Calculated properties

Experimentally, NbRh (P4/mmm) has a volume of 15.38 Å³/atom (diffraction). hexagonal NbRh (P63/mmc) was studied in PBEsol, where its volume equals 17.5 Å³ per atom.

CsKPa2Se6 (P-6m2) was studied in r2SCAN+rVV10, where its volume equals 34.5 Å³ per atom.

tetragonal TiGa3 (I4/mmm) was studied in r2SCAN, where its volume equals 15.4 Å³ per atom.

rhombohedral BaZrN2 (R-3m) (spin polarization neglected) was studied in r2SCAN, where its volume equals 15.9 Å³ per atom.

Experiment gives unstrained Gd2CuO4 (I4/mmm) a volume of 12.75 Å³/atom (diffraction). Within r2SCAN, tetragonal Gd2CuO4 (I4/mmm) ((001) biaxial strain, ε = +3%) is found to have a volume of 13.4 Å³ per atom.

Within r2SCAN+rVV10, monoclinic Ca4SbI5 (C2/m) is found to have a volume of 37.8 Å³ per atom.

As measured, CaTe (Fm-3m) at ambient pressure has a volume of 31.93 Å³/atom (diffraction). rock-salt CaTe (2 GPa) was studied in PBEsol, where its volume equals 29.9 Å³ per atom.

orthorhombic Li2NiRuAs2 (Pmc21) was studied in r2SCAN, where its volume equals 14.6 Å³ per atom.